{"compound": "tetragonal Cs3Fe8As8", "space_group": "P4/mmm", "method": "r2SCAN meta-GGA", "volume [Å³ per atom]": 25.3}
{"compound": "(102) tetragonal CuZnS2 surface", "space_group": "I-42d", "method": "r2SCAN meta-GGA", "work function [eV]": 6.04}
{"compound": "hexagonal chromium(III) chloride", "space_group": "P6_3/mcm", "system": "double counting: following, kelvin: 600", "method": "PBEsol+DMFT at 600 K, paramagnetic", "gap of the paramagnet by DMFT [eV]": 1.7, "paramagnet's largest lasting local moment along one axis by DMFT [μB]": 3.0, "largest instantaneous local moment along one axis by DMFT [μB]": 3.18, "experimental value": "CrCl3 (monoclinic layered, C2/m): optical gap 3.1 eV (optical transmission)"}
{"compound": "trigonal HfSSe", "space_group": "P3m1", "system": "sheet, thickness 1 layer", "method": "r2SCAN+rVV10", "cleavage energy [J/m²]": 0.29}
{"compound": "hexagonal Ca3Cu8Sn4", "space_group": "P6_3mc", "method": "r2SCAN meta-GGA", "density [g/cm³]": 6.67, "energy above competing phases [meV/atom]": 5, "cohesive energy [eV/atom]": 3.67, "states at Fermi level [per eV per atom]": 0.37}
{"compound": "monoclinic tantalum nitride", "space_group": "C2/m", "system": "treated as non-magnetic", "method": "r2SCAN meta-GGA", "volume [Å³ per atom]": 11.9, "experimental value": "TaN (P6/mmm): volume 11.28 Å³/atom (diffraction)"}
{"compound": "orthorhombic SrCuN", "space_group": "Pmmm", "method": "r2SCAN meta-GGA", "density [g/cm³]": 5.26, "energy above competing phases [meV/atom]": 40, "states at Fermi level [per eV per atom]": 0.047}
{"compound": "EuO", "system": "(110) film, about 9 Å thick", "method": "DFT (PBEsol)", "lattice constant a [Å]": 3.512, "lattice constant b [Å]": 4.967, "mean distance to the nearest neighbour [Å]": 2.379, "height between the outermost atoms [Å]": 7.066}
{"compound": "tetragonal TiFeCoSn", "space_group": "P4/nmm", "method": "r2SCAN meta-GGA", "largest atomic moment [μB]": 1.95, "magnetisation [T]": 0.03, "size of the spin polarisation at Fermi level [%]": 23, "lead of parallel spins over the best other order [meV per magnetic atom]": -63}
{"compound": "tetragonal hydrogen iodide", "space_group": "P4_2/n", "method": "r2SCAN+rVV10", "density [g/cm³]": 3.81, "cohesive energy [eV/atom]": 1.88, "experimental value": "HI (phase not stated): density 3.58 g/cm³ (corrected to 0 K)"}
{"compound": "rhombohedral Pd3In5", "space_group": "R-3m", "method": "r2SCAN meta-GGA", "density [g/cm³]": 8.95, "energy above competing phases [meV/atom]": 18, "cohesive energy [eV/atom]": 3.54, "states at Fermi level [per eV per atom]": 0.36}
{"compound": "monoclinic titanium trifluoride", "space_group": "C2/c", "method": "r2SCAN+U", "net moment [μB per atom]": 0.25}